ErPtSb (space group F-43m), (311) surface, ending in Pt over Sb, from the bulk band edges | DFT (r2SCAN) (remark: 4f levels left out) | surface electron affinity: 4.12 eV
K3TaSeTe3 (space group Cm), Cm order with 50% unlike pairs | DFT (r2SCAN) | volume: 38.1 Å³/atom
TaIrZn2 (space group Pmmn) | DFT (r2SCAN) | colour CIELAB (L*): 78 | colour CIELAB (a*): -1 | colour CIELAB (b*): 7 | colour CIELAB (C*): 7
In2PdPt3Te6 (space group #164) | r²SCAN+rVV10 | unscreened plasma energy of free electrons: 3.37 eV | least unscreened plasma energy over polarisations: 2.62 eV | lowest plasmon: 16.92 eV | sunlight absorbed by an opaque piece: 42 % | daylight through a 10 nm film: 19 % | width of hyperbolic range: 0.00 eV
BFe4Lu (space group #191) | DFT (r2SCAN) | width of hyperbolic range: 0.00 eV | mean interband ε2 from 800 to 2500 nm: 39
germanium(IV) sulfate (Ge(SO4)2) (space group #15) | r²SCAN+rVV10 | mean Bader basin volume (Ge): 6.2 Å³ | mean Bader basin volume (S): 3.7 Å³ | mean Bader basin volume (O): 15.4 Å³
ordered Rb0.8Na0.2H (space group #166) | DFT (r2SCAN) | hole mass (harmonic mean over directions): 1.601 m_e
zinc tin arsenide (ZnSnAs2) (space group #160) | DFT (PBEsol) (remark: without LO-TO splitting) | highest zone-center phonon: 240 cm-1
uranyl difluoride (UO2F2) (space group #166) | r²SCAN+rVV10 | electrons per atom (filled shells, U 6d): 1.5 | band centre from the valence band top (filled shells, U 6d): -3.26 eV | electrons per atom (filled shells, U 5f): 2.6 | band centre from the valence band top (filled shells, U 5f): -1.45 eV | electrons per atom (filled shells, O 2p): 4.2 | band centre from the valence band top (filled shells, O 2p): -1.93 eV
FePt3Sb8 (space group P2/m) | DFT (r2SCAN) | calculated band gap with spin-orbit coupling: 0.00 eV
C16H10ClN3O2Zn (space group #11) | r²SCAN+rVV10 | electrons per atom (filled shells, N 2p): 3.6 | band centre from the valence band top (filled shells, N 2p): -4.27 eV | electrons per atom (filled shells, H 1s): 0.7 | band centre from the valence band top (filled shells, H 1s): -6.00 eV | electrons per atom (filled shells, Cl 3p): 5.7 | band centre from the valence band top (filled shells, Cl 3p): -1.11 eV
BiInSe3 (space group R3m) | HSE06+D3 | calculated least direct gap: 1.12 eV | calculated band gap with spin-orbit coupling: 0.50 eV | density: 7.28 g/cm³ | energy above competing phases: -4 meV/atom [lab value: BiInSe3 (alloy, R-3m): band gap = 0.85 eV (film, optical)]
InNbF8 (space group Amm2) | G0W0+BSE | binding energy of the lowest direct exciton: 1.589 eV | energy of the lowest bright exciton: 5.998 eV | onset of strong absorption (10 per μm): 6.014 eV | reflectance at 589 nm: 5.666 % | refractive index at 589 nm: 1.625
Ca3Hg2In (space group #123) | DFT (r2SCAN) | absorption of a small sphere in water (400 to 700 nm): 33 μm²/μm³ | absorption of a small sphere in water (700 to 1350 nm): 5.0 μm²/μm³
Fe2Ni7 (space group #162) | DFT (r2SCAN) | density: 8.91 g/cm³ | energy above competing phases: 79 meV/atom | cohesive energy: 4.69 eV/atom | states at Fermi level: 0.78 per eV per atom
La6MoO12 (space group #148) | DFT (r2SCAN) | distance to the next valence band: 0.00 eV